First-principles data

Q: What does DD-RSH-CAM give for a Li_{Zn} center in monoclinic ZnP2S6 in C2/c (remark: further charges may be stable)?
A: The transition level above valence band (0/-1) is 0.66 eV and the transition level below conduction band (0/-1) is 2.94 eV.

Task: estimate the r2SCAN with HSE06 band edges result for C on O's site in HfAs8O18 in C2/c (site 8f at 0.05 0.46 0.15, in the growth that favours it most).
Answer: formation energy with Fermi level at valence band top (charge +4) 0.32 eV, formation energy with Fermi level at valence band top (charge +3) 1.39 eV, formation energy with Fermi level at valence band top (charge +2) 2.28 eV, formation energy with Fermi level at valence band top (charge +1) 3.96 eV and formation energy with Fermi level at valence band top (charge -2) 12.78 eV

Q: What does r²SCAN give for hexagonal close-packed niobium metal?
A: The volume is 19 Å³/atom.
As measured, Nb (Im-3m) has a volume of 18.56 Å³/atom (diffraction).

Q: What does r²SCAN give for hexagonal Sn2GaFe3 in P6/mmm?
A: The mean interband ε2 from 800 to 2500 nm is 27.

Task: estimate the r²SCAN result for monoclinic Rb2HOCl in P2_1/m (remark: without LO-TO splitting).
Answer: highest zone-center phonon frequency 3773 cm-1

Task: estimate the rev-vdW-DF2 result for orthorhombic FeC4O4 in Ibam (lattice parameters set to RuC4O4 values).
Answer: hole mass (harmonic mean over directions) 2.617 m_e

Q: What does r2SCAN+U give for tetragonal CoNiMg6O8 in P4/mmm?
A: The energy above hull is 5 meV/atom and the density is 4.36 g/cm³.

Task: estimate the r2SCAN with spin–orbit coupling result for conduction electrons in monoclinic ScBiSr2O6 in P2_1/c.
Answer: Seebeck coefficient at 300 K (doping 1e+18 per cm³) -504 μV/K, Seebeck coefficient at 300 K (doping 1e+19 per cm³) -312 μV/K, Seebeck coefficient at 300 K (doping 1e+20 per cm³) -150 μV/K and Seebeck coefficient at 300 K (doping 1e+21 per cm³) -46 μV/K

Q: What does r2SCAN with HSE06 band edges give for Sb on Sn's site in Mg2SnSiP4 in I-4?
A: The emission width at 300 K (hole capture at charge 0) is 0.30 eV.

Task: estimate the r²SCAN result for triclinic CaAsP2 in P-1.
Answer: bulk over shear modulus 1.70, longitudinal sound speed 5.21 km/s, transverse sound speed 2.99 km/s, mean sound speed 3.32 km/s, Debye temperature 356 K and minimum lattice thermal conductivity 0.81 W/(m K)

Task: estimate the r²SCAN result for monoclinic PdSc2Si3 in Cm.
Answer: volume 16 Å³/atom

Task: estimate the HSE result for a nearest-neighbor F_{O}–Ti_{Hf} pair in ferroelectric orthorhombic hafnia (remark: the host may rearrange around Ti_Hf(+2)).
Answer: binding energy (positive if they attract) (Fermi level at the host's own trapped hole's level) 0.05 eV

Q: What does HSE give for RaAgAuGeS4 in P21?
A: The complexity factor of the holes in HSE06 is 1.1, the hole mass in HSE06, in the lightest direction is 0.38 mₑ, the hole mass in HSE06, in the heaviest direction is 0.87 mₑ, the least vertical distance from the holes' band to the next, near its edge, in HSE06 is 0.23 eV, the assured complexity factor of the holes in HSE06 is 1.1 and the assured density-of-states mass of the holes in HSE06 is 0.61 mₑ.

Task: estimate the r²SCAN result for monoclinic Zn2Mg2Sr in C2/m.
Answer: absorption of a small sphere in water (400 to 700 nm) 21 μm²/μm³ and absorption of a small sphere in water (700 to 1350 nm) 5.7 μm²/μm³

Task: estimate the r²SCAN result for monoclinic TaTi2Sc3N6 in C2/m.
Answer: colour CIELAB (L*) 74, colour CIELAB (a*) 13, colour CIELAB (b*) 42 and colour CIELAB (C*) 44

Q: What does r²SCAN give for orthorhombic C2N2 (dicyanogen) in Pbca?
A: The shear modulus is 3 GPa and the Young's modulus is 7 GPa.